Computed values

Crystal	Symmetry	Functional	Remark	Isotropic modulus of rigidity [GPa]	Young's modulus (isotropic average) [GPa]	Orientation-averaged Poisson's ratio	Elastic tensor component C11 [GPa]	Elastic tensor component C12 [GPa]	Elastic tensor component C13 [GPa]	experimental value
manganese aluminate spinel	Fd-3m	r2SCAN0	-	88.9	234	0.317	289	175	175	shear modulus = 88.7 GPa (single crystal, Brillouin scattering), C11 = 271.3 GPa (single crystal, Brillouin scattering), C12 = 164.8 GPa (single crystal, Brillouin scattering)
Bi4Si3O12	I-43d	revPBE	-	44.4	98.8	0.112	102	12.6	12.6	-
Tl3AsSe3 (thallium arsenic selenide)	R3m	RPBE	it relaxed far from the starting structure	0.823	2.16	0.312	5.2	1.6	1.2	C11 = 33.9 GPa (acoustic velocity)
FeOCl (iron oxychloride)	Pmmn	optB88-vdW	-	25.1	62.7	0.251	127	53.9	17.0	-